{"compound": "LiAl2O2N", "space_group": "Pnnm", "method": "r2SCAN+rVV10", "hole self-trapping energy [eV]": 0.25, "ε_STH − ε_VBM [eV]": 1.12}
{"compound": "Hf4PtCo", "space_group": "P4/mmm, No. 123", "method": "HSE06", "magnetic moment [μB/atom]": 0.2}
{"compound": "PdTe2", "space_group": "P-3m1, No. 164", "method": "BLYP", "mean atomic volume [Å^3/atom]": 28, "experimental value": "volume = 23.90 Å³/atom (113 K, diffraction)"}
{"compound": "La2Co2Al2C", "space_group": "C2/m", "method": "r2SCAN", "single-crystal elastic constant C11 [GPa]": 125, "single-crystal elastic constant C12 [GPa]": 33.6, "single-crystal elastic constant C13 [GPa]": 33.1, "single-crystal elastic constant C22 [GPa]": 153, "single-crystal elastic constant C23 [GPa]": 62.4, "single-crystal elastic constant C33 [GPa]": 106}
{"compound": "CoSn", "space_group": "Pnma, No. 62", "method": "r2SCAN", "band gap pressure coefficient [meV/GPa]": -19.4, "calculated change in band gap per unit volumetric strain [eV]": 1.79, "calculated change in the smallest direct energy gap per unit volumetric strain [eV]": 1.67, "d ln μ/d ln V of the magnetic moment μ": 1.72, "bulk modulus of elasticity [GPa]": 92.4}
{"compound": "C8H10N2Se6", "space_group": "P1, No. 1", "method": "rVV10", "bulk modulus [GPa]": 16}
{"compound": "Ga4Sb3As", "space_group": "P-43m, No. 215", "method": "r2SCAN+rVV10", "E_hull [meV/atom]": 24, "E_coh per atom [eV/atom]": 3.19, "mass per unit volume [g/cm³]": 5.55, "SOC-corrected formation energy [eV/atom]": -0.241}
{"compound": "K3RbI4", "space_group": "Cmmm, No. 65", "method": "PBEsol", "bulk modulus [GPa]": 12}
{"compound": "CuZnF4", "space_group": "I-4, No. 82", "method": "r2SCAN", "formation energy from the elements [eV/atom]": -2.1}
{"compound": "Zn4MnS5", "space_group": "P3m1, No. 156", "system": "temperature: 600 K", "method": "r2SCAN", "wavenumber below which modes carry 50% of the heat in a polycrystal with 100 nm grains [cm⁻¹]": 63, "wavenumber below which modes carry 90% of the heat in a polycrystal with 100 nm grains [cm⁻¹]": 136}
{"compound": "ZrVO4", "space_group": "Cmmm, No. 65", "method": "r2SCAN+U", "magnetic moment [μB/atom]": 0.0}
{"compound": "wolframite-type ScTaO4", "space_group": "P2/c", "method": "r2SCAN", "formation energy from the elements [eV/atom]": -3.5}
{"compound": "tetragonal ZnSiAs2(100) on a tetragonal AlInP2(001) [zincblende (100)] substrate, fit 4", "method": "HSE06", "remark": "not checked against measurements", "valence band offset Ev(ZnSiAs2) − Ev(AlInP2) [eV]": 0.51, "conduction band offset Ec(ZnSiAs2) − Ec(AlInP2) [eV]": 0.02}
{"compound": "In4GeSb2Te", "space_group": "I-42m, No. 121", "method": "r2SCAN+rVV10", "formation energy from the elements [eV/atom]": -0.2}
{"compound": "BeCdSeTe", "space_group": "Pmm2, No. 25", "system": "ε_[001] = +0.5%, uniaxial", "method": "PBEsol", "remark": "doubtful", "low-frequency dielectric constant": 11}
{"compound": "Sr3P3N7", "space_group": "P2/c, No. 13", "system": "V_{Sr}[0] center, Wyckoff 2e, x = 0, y = 0.04, z = 0.25, strontium-rich growth conditions", "method": "r2SCAN", "ΔEf without atomic relaxation [eV]": 7.49}
{"compound": "Ca2GaMoO6", "space_group": "P2_1/c, No. 14", "method": "r2SCAN+U and HSE06", "low-frequency dielectric constant": 28}
{"compound": "BaLa8Ir5", "space_group": "C2/m, No. 12", "method": "r2SCAN", "5p-projected electron count per Ba site in the occupied bands": 6.0, "DOS-weighted average of E − EF over occupied Ba 5p states [eV]": -14.87, "5d-projected electron count per La site in the occupied bands": 2.1, "DOS-weighted average of E − EF over occupied La 5d states [eV]": -2.25, "4f-projected electron count per La site in the occupied bands": 0.2, "DOS-weighted average of E − EF over occupied La 4f states [eV]": -2.27}
{"compound": "MgGeAsP", "space_group": "I2_12_12_1, No. 24", "method": "HSE06", "remark": "doubtful: it includes the strain energy of another functional's geometry", "mixing energy relative to MgGeP2 and MgGeAs2 in the I-42d structure [meV/atom]": 5.004}
{"compound": "Cm4Se7S", "space_group": "P1", "method": "r2SCAN", "total magnetization [μB per formula unit]": 0.00}
{"compound": "K3PdH5", "space_group": "P4/mbm, No. 127", "method": "r2SCAN shifted to the HSE06 gap", "absorption threshold for vertical transitions at α = 1 μm⁻¹ [eV]": 4.18, "calculated absorption onset relative to the band gap [eV]": 0.05, "absorption threshold for vertical transitions at α = 10 μm⁻¹ [eV]": 4.73, "coefficient of direct absorption for 589 nm light [per μm]": 0.00, "ideal solar cell efficiency for a 0.5 μm thick absorber with direct absorption only [%]": 0.0}
{"compound": "MgTi2V", "space_group": "P4/mmm, No. 123", "method": "r2SCAN", "unsigned quadrupole coupling constant (QCC) of Ti [MHz]": 5.31, "highest ν_NQR(Ti) [MHz]": 1.14, "principal EFG component Vzz at the V site [×10²¹ V/m²]": 3.78, "V-site field-gradient asymmetry parameter": 0.00, "unsigned quadrupole coupling constant (QCC) of V [MHz]": 4.75, "highest ν_NQR(V) [MHz]": 1.02}
{"compound": "TlPbSbCl6", "space_group": "P-31c, No. 163", "method": "r2SCAN+rVV10 shifted to the HSE06 gap", "absorption threshold for vertical transitions at α = 1 μm⁻¹ [eV]": 3.35, "calculated absorption onset relative to the band gap [eV]": 0.10, "absorption threshold for vertical transitions at α = 10 μm⁻¹ [eV]": 3.87, "coefficient of direct absorption for 589 nm light [per μm]": 0.00, "ideal solar cell efficiency for a 0.5 μm thick absorber with direct absorption only [%]": 2.0}
{"compound": "RbYS2", "space_group": "R-3m, No. 166", "system": "H_{i} center", "method": "HSE06", "(+1/-1) transition level above the valence band [eV]": 2.18, "(+1/-1) transition level below the conduction band [eV]": 1.08}